NaSbTe$_{2}$ in R-3m, no. 166; DD-r2SCANH with spin-orbit coupling; calculated bandgap energy: 1.02 eV; vs experiment: NaSbTe2 (alloy, Fm-3m): band gap = 0.47 eV
Zn$_{2}$TaN$_{3}$ in Cmc2$_{1}$, no. 36, N self-interstitial; HSE06; charge-state transition level (−1/−3) referenced to the VBM: 3.47 eV; charge-state transition level (−1/−3) under the CBM: 0.03 eV
LaFeCoC$_{2}$ in I-4m2, no. 119; r2SCAN; CIE 1976 lightness: 78; a* coordinate in CIELAB color space: -1; yellowness (b*): 5; chroma in the CIE L*a*b* colour space: 5
Er$_{2}$Mo$_{3}$Si$_{4}$ in P2$_{1}$/c, no. 14; r2SCAN; C$_{11}$: 300 GPa; C$_{12}$: 117 GPa; C$_{13}$: 94.8 GPa; C$_{22}$: 296 GPa; C$_{23}$: 88.8 GPa; C$_{33}$: 330 GPa
BaLi$_{2}$GeS$_{4}$ in I-42m, no. 121; DD-PBE0; calculated bandgap energy: 3.51 eV; vs experiment: band gap = 3.66 eV (powder)
zinc selenide in R3m, no. 160; r2SCAN (remark: without LO-TO splitting); highest-frequency Γ mode without LO–TO splitting: 243 cm⁻¹; vs experiment: ZnSe (zinc blende, F-43m): highest zone-centre phonon = 205 cm⁻¹ (powder, 300 K, Raman scattering)
PtSnTe in Pca2$_{1}$, no. 29; HSE06 + spin-orbit coupling; intrinsic c-axis thermopower at 300 K: 19 μV K⁻¹; intrinsic c-axis thermopower at 600 K: 44 μV K⁻¹; intrinsic c-axis thermopower at 900 K: 24 μV K⁻¹
Ti$_{3}$InN(110) [Pm-3m]/Mo$_{3}$B$_{2}$(201) [P4/mbm] interface; r2SCAN+rVV10; interfacial work of separation: 4.73 J m⁻²; minimum interfacial distance: 2.23 Å; contact potential across the interface: -1.28 eV
WPt6Cu in P4/mmm; r2SCAN; atomic volume: 14.8 Å³/atom
chalcopyrite ZnSiSb$_{2}$, excess electron self-trapped as a small polaron; r2SCAN+rVV10 (remark: no self-trapped carrier was found); self-trapping energy E$_{ST}$: 0.00 eV
garnet YAG, Ag interstitial migration, 1+ charge state; r2SCAN; energy barrier for three-dimensional migration: 0.58 eV
Ir$_{4}$Bi$_{3}$SbSe$_{4}$ in R3, no. 146; BLYP; calculated bandgap energy: 0.72 eV